First-principles data

We ran r2SCAN on CsSrMn2Sb4 in P4mm and found that its density is 5.32 g/cm³, its energy above competing phases is 17 meV/atom, its cohesive energy is 2.97 eV/atom and its states at Fermi level is 0.27 per eV per atom.
When PbGeBr2Cl2 in P1 is calculated with r²SCAN+rVV10, the strongest infrared line is 252 cm⁻¹, the strength of the strongest infrared line is 156 km/mol per formula unit, the strength per volume of all the infrared lines is 6.79 km/mol per Å³, the share of the strongest infrared line in the strength of all is 13 % and the highest vibration at Γ, without the longitudinal shift is 252 cm⁻¹.
We ran r²SCAN+rVV10 on PbGeTe2 in R3m and found that its density is 7.25 g/cm³ and its cohesive energy is 3.26 eV/atom.
When LiZnVO4 in R3 is calculated with r2SCAN, the volume is 12.9 Å³/atom.
We ran r²SCAN+U on high-temperature Na2Ti3Cl8 and found that its density is 2.46 g/cm³ and its energy above competing phases is 4 meV/atom.
We ran r2SCAN on Pb2ZrSnO6 in Pmm2 (-1.5% uniaxial strain along [100]) and found that its mean electron mass is 0.36 m_e.
We ran r2SCAN on SmNbO4 in P2/c and found that its mean linear thermal expansion at 300 K in the full quasi-harmonic approximation by r2SCAN is 7.4 10⁻⁶/K and its share of the positive part of the expansion at 300 K that modes with a negative Grüneisen parameter cancel, by r2SCAN is 0.0 %.
We ran r²SCAN+U on PdCrCl6 in R3 and found that its volume is 24.1 Å³/atom.
We ran r2SCAN on TiWC2 in Pnma and found that its net moment is 0.00 μB/atom.
When BaSb2 in P2_1/m is calculated with r²SCAN+rVV10, harmonic, the lowest optical phonon at Γ (negative if imaginary) by r2SCAN is 45 cm⁻¹, the highest phonon at Γ without the LO shift by r2SCAN is 166 cm⁻¹, the lowest phonon among the waves that double the cell (negative if imaginary) by r2SCAN is 7 cm⁻¹, the most imaginary phonon (negative, or 0 if there is none) by r2SCAN is 0 cm⁻¹, the top of the phonon spectrum by r2SCAN is 170 cm⁻¹ and the mean phonon frequency by r2SCAN is 93 cm⁻¹.
We ran HSE06@PBE on K3IO in Pm-3m and found that its theoretical band gap is 2.59 eV.
In experiments on NaAlSi3O8 (P-1), the formation enthalpy is -3935 kJ/mol (albite, 298.15 K). When low albite (NaAlSi3O8) is calculated with r2SCAN, the energy of formation is -3.01 eV/atom.
When Al2Cu (I4/mcm) is measured, the bulk modulus is 117 GPa (powder, equation of state fit). We ran PET-OMAD-S (machine-learned potential) on C16 Al2Cu and found that its bulk modulus is 101 GPa.
We ran r2SCAN on YCr4Al8 in I4/mmm and found that its density is 4.04 g/cm³, its energy above competing phases is -4 meV/atom, its cohesive energy is 3.91 eV/atom and its states at Fermi level is 0.28 per eV per atom.
We ran CHGNet 0.3.0 (machine-learned potential) on hcp Hf in P6_3/mmc (at 4 GPa) and found that its lowest optical phonon at the zone centre (negative if imaginary) is 36.21 cm⁻¹.
We ran r²SCAN+rVV10 on KBiF4 in P4/mmm and found that its volume is 16.1 Å³/atom.